Computed values

Mn2CuGe (P4/mmm), spins parallel; DFT (r2SCAN); total magnetic moment per atom: 1.63 Bohr magnetons per atom
InGaZnO4 (IGZO) (No. 10), defect pair of a tin-for-indium substitution and a lithium-for-zinc substitution, ordered alloy; PBE0; complex binding energy (Li_{Zn}[+] + Sn_{In}[+] → (Li_{Zn}-Sn_{In})[2+], energy released on pairing): -0.14 eV; complex binding energy (Li_{Zn}[0] + Sn_{In}[+] → (Li_{Zn}-Sn_{In})[+], energy released on pairing): -0.06 eV; complex binding energy (Li_{Zn}[-] + Sn_{In}[+] → (Li_{Zn}-Sn_{In})[0], energy released on pairing): 0.35 eV
Ca2In4LaSr (No. 166); DFT (r2SCAN); In 5p PDOS per atom integrated over occupied states: 2.5; EF-referenced center of mass of the occupied In 5p partial DOS: -1.50 eV
C14 Laves phase Cr2Ti; MS1; electronic density of states near the Fermi level (within about 0.4 eV): 0.712 states/eV per atom
B2Ir3Tb (No. 191); DFT (r2SCAN); Tb 5d projected DOS at the Fermi level (states/eV per Tb atom): 0.17; Ir 5d projected DOS at the Fermi level (states/eV per Ir atom): 0.34; B 2p projected DOS at the Fermi level (states/eV per B atom): 0.13
PTeTi2 (No. 160); DFT (r2SCAN); ΔEf: -1.01 eV atom⁻¹
BaF10Te2 (No. 15); r2SCAN and r2SCAN+rVV10; static relative permittivity: 7.9
ZrO (zirconium monoxide) (No. 189), keeping the TiO lattice; HSE03; calculated electronic band gap: 0.00 eV
ordered scheelite-type bismuth iron molybdate; hybrid DFT (HSE06) (remark: of the electrons alone, at long wavelengths); refraction index: 2.22; optical birefringence: 0.0987
GeN2Ti3 (No. 194); DFT (r2SCAN); total magnetic moment per atom: 0.00 Bohr magnetons per atom
corundum (aluminium oxide); revPBE; bulk modulus K: 221 GPa [measured: bulk modulus 252 GPa (sapphire, 298 K)]
Co2Fe3Ni6Pt (No. 156), silver-for-nickel substitution (site 2 of 6), 16.7% Ag substitution; MN15-L; electronic density of states near the Fermi level (within about 0.4 eV): 1.009 states/eV per atom; spin polarisation near the Fermi level: -74.69 %; net spin magnetisation per cell: 16.95 μ_B; largest local magnetic moment (spin contribution): 3.147 μ_B
Nb2O11W2 (No. 166), isolated sheet, 2 ML; rVV10; cleavage energy Ecl: 0.59 J/m2
Ni2ScZn2 (No. 12); DFT (r2SCAN); ε″ (interband, 3 eV): 15; ε″ (interband, 5 eV): 6.9
Al5MnNiZr (No. 107); DFT (r2SCAN); volume-normalised absorption cross-section of a small spherical particle in water over 400–700 nm: 12 μm²/μm³; volume-normalised absorption cross-section of a small spherical particle in water over 700–1350 nm: 4.3 μm²/μm³
InIr4Y (No. 216); GAM; ΔEf: -0.24 eV atom⁻¹
BeSe4Zn3 (No. 215); r2SCAN with spin–orbit coupling; spin-orbit split-off energy: 0.38 eV; spin-splitting energy ΔE (VB): 0.00 meV; spin splitting of the conduction band: 0.00 meV
S2SeSr3 (No. 164); DFT (PBEsol); lowest zone-centre optic mode frequency (negative when imaginary): 84.52 1/cm; ⟨ε∞⟩: 5.042; orientation-averaged phonon thermal conductivity at 300 K: 6.806 W/(m·K); lattice thermal conductivity perpendicular to the c axis at 300 K: 6.831 W/(m·K); c-axis phonon thermal conductivity κph at T = 300 K: 6.756 W/(m·K); average κL at 300 K (isotopically pure): 6.923 W/(m·K)
O4Sr2Zr (No. 55), lithium-for-strontium substitution, at the defect's most favorable μ limit; r2SCAN with HSE06 band edges; charge-state +1 formation energy (EF at the VB maximum): 1.67 eV; charge-state 0 formation energy (EF at the VB maximum): 1.84 eV; charge-state -1 formation energy (EF at the VB maximum): 2.88 eV
SiC (P42/mnm); DFT (PBEsol); energy relative to the P63mc phase: 90.75 meV/atom
SiS2 (P21/c), Cl on S's site, site 4e at 0.25 0.14 0.49, in the growth that favours it most; r2SCAN+rVV10 with HSE06 band edges (remark: further charges may be stable); charge-state +1 formation energy (EF at the VB maximum): -0.72 eV; charge-state 0 formation energy (EF at the VB maximum): 1.88 eV; charge-state -1 formation energy (EF at the VB maximum): 4.38 eV
Sr5S4Se (C2/m); DFT (PBEsol); ΔEf: -2.18 eV atom⁻¹
rock-salt LaP (Fm-3m); r2SCAN, at 300 K with vibrations; vibrationally corrected r²SCAN volume at 300 K: 28.25 Å3/atom [measured: volume 27.18 Å³/atom (diffraction)]
Mn4AuGeN2 (P-6m2); DFT (r2SCAN); Mn 3d PDOS per atom integrated over occupied states: 5.4; EF-referenced center of mass of the occupied Mn 3d partial DOS: -3.44 eV; Au 5d PDOS per atom integrated over occupied states: 9.7; EF-referenced center of mass of the occupied Au 5d partial DOS: -4.88 eV; Ge 4s PDOS per atom integrated over occupied states: 1.6; EF-referenced center of mass of the occupied Ge 4s partial DOS: -9.08 eV
Cl12RbV3 (No. 147); r2SCAN+U+rVV10; abs(CQ) for V: 4.73 MHz; highest V NQR frequency: 0.982 MHz
Cs4KLiFe2F12 (R-3m); r2SCAN+U; root-mean-square displacement of iron along the c axis at 298 K: 0.099 Å; r.m.s. amplitude of thermal vibration of Fe transverse to the c-axis at T = 298 K: 0.106 Å; root-mean-square displacement of fluorine along the c axis at 298 K: 0.153 Å; r.m.s. amplitude of thermal vibration of F transverse to the c-axis at T = 298 K: 0.152 Å
GeTeSe glass (atomic ratio Ge:Te:Se = 17:64:19); r2SCAN+rVV10 (remark: a learned potential made the glass; this method failed its lab check; its conductivities tend to be low); κAF at 600 K: 0.124 W/(m·K)
GaGeTe glass (atomic ratio Ga:Ge:Te = 8:25:67); r2SCAN+rVV10 (remark: a learned potential made the glass; its conductivities tend to be high); glass-limit thermal conductivity at 300 K from Cahill's formula: 0.26 W/(m·K); Cahill-Pohl minimum thermal conductivity at high temperature: 0.26 W/(m·K); longitudinal acoustic (LA) sound velocity vLA: 2.36 km s⁻¹; transverse sound velocity: 1.30 km s⁻¹
AlNi3Ti2 (No. 123), keeping the Ti2Ru3Al lattice; DFT (r2SCAN) (remark: without LO-TO splitting); highest phonon wavenumber at q = 0 (without LO–TO splitting): 283 1/cm
Sn3Sb2As (I4/mmm); HSE12; electronic density of states near the Fermi level (within about 0.2 eV): 0.345 states/eV per atom
Ce2HfO6 (No. 164), -3% uniaxial strain parallel to [0001]; DFT (PBEsol); calculated minimum vertical band gap: 1.793 eV
AlCoLa3S7 (No. 173); DFT (r2SCAN); specific isochoric heat capacity cv at T = 298 K: 0.376 J g⁻¹ K⁻¹